Computed values

Measurements on AuNb3 (Pm-3n) find a volume of 17.73 Å³/atom (diffraction). At the r²SCAN level, A15 AuNb3 shows a cell volume per atom of 17.8 Å³ per atom.

According to rVV10, Bi5InSr2 (I4/mmm) (Fmmm input geometry) has a cell volume per atom of 32.9 Å³ per atom.

At the rVV10 level, C6H4Br2O2S (Pc) (+2% (001) biaxial strain) shows a cell volume per atom of 13.7 Å³ per atom.

In experiments on Bi4O9B2 (P21/c), the volume is 13.55 Å³/atom (diffraction). According to r²SCAN, Bi4O9B2 (P21/c) has a cell volume per atom of 13.7 Å³ per atom.

According to r²SCAN, Au7Mn (Fm-3m) has a cell volume per atom of 17.4 Å³ per atom.

At the LDA level, Cd3MgSTe3 (R3m) shows a cell volume per atom of 30.8 Å³ per atom.

Experimentally, Fe3C (Pnma) has a volume of 9.69 Å³/atom (260 K, diffraction). At the r²SCAN level, iron carbide (R-3c) (↑↑ spin arrangement) (remark: doubtful) shows a cell volume per atom of 10.3 Å³ per atom.

At the MEAM (force field) level, Al2Pd (P-62m) shows a cell volume per atom of 14.0 Å³ per atom.

At the r2SCAN+U level, GeV3O9 (Cc) shows a cell volume per atom of 14.6 Å³ per atom.

At the r2SCAN+rVV10 level, Cs3Ge2Cl7 (I4/mmm) shows a cell volume per atom of 31.2 Å³ per atom.

At the r2SCAN+rVV10 level, AlCs5H8 (I-4) shows a cell volume per atom of 28.3 Å³ per atom.

At the r²SCAN level, La2Pd2Pt (Immm) shows a cell volume per atom of 23.0 Å³ per atom.